Calculated properties

Within r2SCAN meta-GGA, Mo2GaB2 (space group I-4m2) is found to have a volume of 11.1 Å³/atom. Within MACE-MPA-0 (machine-learned potential), Ta3Mo (space group P4/nmm) is found to have a volume of 17.6 Å³/atom. AgMnO4 (space group I41/a) was studied in r2SCAN meta-GGA, where its volume equals 12.2 Å³/atom. As measured, AgMnO4 (P21/c) has a volume of 13.95 Å³/atom (diffraction). CdZn5Te6 (space group P3m1) was studied in Stillinger-Weber (force field), where its volume equals 29.3 Å³/atom. FeGeN2 (space group P63/mmc) was studied in r2SCAN meta-GGA, where its volume equals 10.2 Å³/atom. SrCa3Te2S2 (space group Cmmm) (+1.5% biaxial strain in the (001) plane) was studied in PET-MAD-S 1.6 (machine-learned potential), where its volume equals 29.6 Å³/atom. Within PET-OMat-S (machine-learned potential), YAuAgIn (space group F-43m) is found to have a volume of 21.2 Å³/atom. Within vdW-DF3-opt2, SnSi8C (space group R3m) is found to have a volume of 19.5 Å³/atom. Within mBEEF, In2Al2PAs3 (space group Cmm2) (-3% biaxial strain in the (001) plane) is found to have a volume of 24.0 Å³/atom. V3O7 (space group C2/c) was studied in r2SCAN+U, where its volume equals 12.2 Å³/atom. Within MS2, CrCl2 (space group Pnnm) is found to have a volume of 23.7 Å³/atom. Measurements on CrCl2 (Pnnm) find a volume of 23.00 Å³/atom (diffraction). Within DFT (PBEsol), Hf2Si3C4Ge (space group R3m) (at 6 GPa) is found to have a volume of 13.6 Å³/atom. CrCoRuAl (space group F-43m) was studied in r2SCAN meta-GGA, where its volume equals 12.4 Å³/atom. CuSeO4 (space group Pnma) was studied in r2SCAN meta-GGA, where its volume equals 12.4 Å³/atom. hcp Kr (space group P63/mmc) was studied in r2SCAN+rVV10, where its volume equals 43.4 Å³/atom. Within r2SCAN meta-GGA, Cu2MoO3 (space group P21) is found to have a volume of 12.8 Å³/atom.